Measurements on Cu4O3 (I41/amd) find a volume of 12.09 Å³/atom (diffraction). With PBE, we obtain for Cu₄O₃ (I4₁/amd) an average volume per atom of 12.4 A^3/atom.
Calculations on 3R-AgRhO₂ (temperature: 300) with Boltzmann equation in r²SCAN yield an average lattice thermal conductivity at room temperature (r2SCAN) of 61.8 W/mK.
With r²SCAN, we obtain for PrSmThAl₄ (Imm2) an E_f of -0.46 eV per atom.
With vdW-DF3-opt2, we obtain for AgCd₂NbF₆ (R3̄) (nonmagnetic calculation) a calculated band gap E_g of 0.00 eV.
Experimentally, CaO2 (I4/mmm) has a density of 3.23 g/cm³. With r²SCAN, we obtain for CaO₂ (P6₃/mmc) a crystal density of 2.81 g cm⁻³ and an energy of cohesion of 4.60 eV per atom.
With SevenNet-l3i5 (machine-learned potential), we obtain for CoPtNiAl₃ (P4mm) an average volume per atom of 12.9 A^3/atom.
Calculations on RbTl3Te4 (I422) with r²SCAN+rVV10 yield a crystal density of 7.29 g cm⁻³, a formation energy with respect to competing phases of 14 meV/atom and an energy of cohesion of 2.71 eV per atom.
Calculations on Ba₂OClF (Cmme) with r²SCAN+rVV10 yield a crystal density of 4.67 g cm⁻³, a formation energy with respect to competing phases of 46 meV/atom and an energy of cohesion of 5.21 eV per atom.
As measured, Na2Nb4O11 (C2/c) has a density of 4.75 g/cm³ (directly measured density). With r²SCAN, we obtain for Na₂Nb₄O₁₁ (R3c) a crystal density of 4.80 g cm⁻³, a formation energy with respect to competing phases of 7 meV/atom and an energy of cohesion of 6.29 eV per atom.
Calculations on Si₂CSn (Fmm2) (uniaxial [001] strain of +2%, laterally clamped) with LAK yield a strain energy per atom of 4.079 meV/atom and a stress along the uniaxial loading direction (positive for tension) of 3.601 GPa.
With r²SCAN+rVV10, we obtain for BaBi3 (Pm-3m) an average volume per atom of 33.3 A^3/atom.
With LDA, we obtain for ZrPtGe (F4̄3m) a harmonic mean of the directional hole effective masses of 0.385 mₑ.
With HSE06, we obtain for LiScTiO₄ (Pmc2₁) a calculated minimum direct band gap of 4.62 eV.
Calculations on alpha-RbAlF₄ (P4/mbm) with an optimally tuned hybrid (PBE-based, with a spin-orbit correction) yield a calculated band gap indirectness (E_dir − E_g) from the optimally tuned hybrid of 0.13 eV.
Experimentally, K3Cu3P2 (R-3m) has a volume of 23.53 Å³/atom (diffraction). With HSE06, we obtain for K₃Cu₃P₂ (R3̄m) an average volume per atom of 23.9 A^3/atom.
Calculations on a 2D form of BiSbTe₃ (R3m) (number of layers: 1) with PBE+D3(BJ) yield a cleaving energy of 0.46 J m-2.
Calculations on ordered Cs₁.₅Na₀.₅CN (P3̄m1) with r²SCAN yield a net magnetization of 0.00 μB per atom.
With PET-OMat-S (machine-learned potential), we obtain for wurtzite InN (P63mc) (+2.4% biaxial strain in the (0001) plane, other dimensions held) a strain energy per atom of 15.46 meV/atom and an average in-plane stress (tensile positive) of 6.194 GPa.
With PBE, we obtain for tetragonal LaC₂ (I4/mmm) a N(E) within ~0.2 eV of E_F of 0.306 states/eV per atom, an avg. Fermi velocity v_F of 8.256 10⁵ m/s, a VRH shear modulus G of 33.07 GPa, a Young's modulus E in the Hill approximation of 88.94 GPa, an elastic stiffness constant C11 of 134.6 GPa and an elastic stiffness constant C12 of 79.28 GPa.
Calculations on BaCO₃ (R3m) with PBE yield a CBM effective mass of 0.88 mₑ.
When unstrained V2O5 (Pmmn) is measured, the smallest direct gap is 2.3 eV (powder, diffuse reflectance). With PBE, we obtain for alpha-V₂O₅ (Pmmn) (biaxial ε_∥ = +3%, (100) plane) a calculated lowest direct bandgap of 2.270 eV.
With PBE, we obtain for D022 NbGa₃ a net magnetization of 0.00 μB per atom.
Calculations on B2 ZrRu with MS2 yield a N(E) within ~0.2 eV of E_F of 0.259 states/eV per atom and an avg. Fermi velocity v_F of 7.936 10⁵ m/s.
Calculations on the Se–Al pair in 4-µm-thick silicon with a doping concentration of 5×10¹⁴ cm⁻³ with VASP (PBE, full mesh) yield a first level above the valence band edge of 0.767 eV, an energy of the last level below the conduction-band edge of 0.387 eV and a log₁₀ of the dark current density J_dark of -17.7 A/cm².
Calculations on CsRbSeO₃ (P3̄m1) with r²SCAN yield a bulk modulus B_0 of 26 GPa.
As measured, LaCuSb2 (P4/nmm) has a band gap of 0 eV (a metal, no gap). With PBEsol, we obtain for LaCuSb₂ (P4/nmm) a calculated band gap E_g of 0.00 eV.
With PBEsol, we obtain for ScIr2Al (Fm-3m) (wavelength: 633, thickness: 10) a volume-normalized absorption cross-section of a small spherical particle in water, averaged over λ = 400–700 nm of 15.8 μm² per μm³, a volume-normalized absorption cross-section of a small spherical particle in water, averaged over λ = 700–1350 nm of 3.2 μm² per μm³ and a mean interband contribution to Im ε between 800 and 2500 nm of 44.6.
Calculations on NiAg2Al (F-43m) with PBEsol yield an average volume per atom of 14.5 A^3/atom.
With PBEsol+DMFT at 600 K, paramagnetic, we obtain for TiVO₄ (I4̄m2) (double counting: following, kelvin: 600) a DMFT bandgap E_g in the PM phase of 0.0 eV, a largest long-lived local moment of the paramagnet along a single axis from dynamical mean-field theory of 0.9 μ_B and a largest equal-time local moment ⟨m_z²⟩^(1/2) from dynamical mean-field theory (DMFT) of 1.54 μ_B.
In experiments on FeP4 (monoclinic, P21/c), the density is 4.13 g/cm³ (298 K, X-ray density). Calculations on FeP₄ (C2/c) with PBE yield a crystal density of 4.07 g cm⁻³, a formation energy with respect to competing phases of 12 meV/atom and an energy of cohesion of 4.16 eV per atom.
With PBE, we obtain for K2HF (P4/mmm) a harmonic mean of the directional hole effective masses of 1.346 mₑ, a VRH shear modulus G of 13.62 GPa, a Young's modulus E in the Hill approximation of 33.53 GPa, a frequency of the highest optical mode at Γ in the computed cell of 645.9 cm^-1, a ΔH_mix relative to KF (Fm3̄m) and KH (Fm3̄m) of 4.977 meV/atom and an isotropic Poisson ratio (VRH) of 0.231.
With r²SCAN, we obtain for o-MAX TiMo₂AlC₂ a phonon-limited resistivity at room temperature along the most conductive direction (r2SCAN) of 42.86 μΩ-cm, a resistivity ratio of the least conductive to the most conductive direction at the r2SCAN level of 2.27, a ρ_ph(77 K) from Ziman's formula with r2SCAN of 5.47 μΩ-cm, a phonon-limited temperature coefficient of resistivity α (r2SCAN, 300 K) of 0.409 % per K, an electron transport lifetime τ_tr at room temperature (Drude model, r2SCAN) of 8.4 fs and an intraband plasma energy at the r2SCAN level of 3.33 eV.